Q: What does r2SCAN+D3(BJ)-ATM give for C8H12O4 (P-1, #2) (at 8 GPa)?
A: The cell volume per atom is 6.4 Å³ per atom.
In the lab, C8H12O4 (P-1) at ambient pressure shows a volume of 8.54 Å³/atom (298 K, diffraction).

Task: estimate the r²SCAN result for ZrTiCu (P4/nmm).
Answer: cell volume per atom 17.1 Å³ per atom

Task: estimate the r2SCAN+rVV10 result for Li3Ir3In2 (P-4m2).
Answer: cell volume per atom 14.8 Å³ per atom

Q: What does MACE-MPA-0 (machine-learned potential) give for Sr2Pt4Si3 (I-4m2, #119)?
A: The cell volume per atom is 19.9 Å³ per atom.

Task: estimate the r²SCAN result for RbMg4Tl5 (P4/mmm, #123).
Answer: cell volume per atom 26.7 Å³ per atom

Task: estimate the r²SCAN result for Ga4GeSb2Se (I-42m, #121).
Answer: cell volume per atom 26.3 Å³ per atom

Q: What does r2SCAN+U give for vanadyl difluoride (VOF2) (P21/c, #14)?
A: The cell volume per atom is 12.3 Å³ per atom.

Q: What does r²SCAN give for Sc6MnNi (P21/m, #11)?
A: The cell volume per atom is 21.1 Å³ per atom.

Q: What does r²SCAN give for HgZnF6 (P-1)?
A: The cell volume per atom is 14.3 Å³ per atom.

Task: estimate the LDA result for GaAlAsSb (Pmc21, #26) (+1% biaxial strain in the (100) plane).
Answer: cell volume per atom 25.7 Å³ per atom

Task: estimate the r2SCAN+rVV10 result for C8H10CoN4O6S2 (P-1, #2).
Answer: cell volume per atom 9.7 Å³ per atom
When it is measured, the volume is 10.07 Å³/atom (300 K, diffraction).

Q: What does r²SCAN give for KNb2Fe4P4 (I4/mmm, #139)?
A: The cell volume per atom is 15.7 Å³ per atom.

Task: estimate the HSEsol result for TaAs (P-62m).
Answer: cell volume per atom 19.3 Å³ per atom

Q: What does r2SCAN+rVV10 give for Ca6RhTe2 (P-62m)?
A: The cell volume per atom is 29.6 Å³ per atom.

Q: What does GGA-PBEsol give for Zr2N2Te (P63/mmc, #194)?
A: The cell volume per atom is 16.2 Å³ per atom.

Q: What does revTPSS give for LaZn11 (I41/amd)?
A: The cell volume per atom is 15.3 Å³ per atom.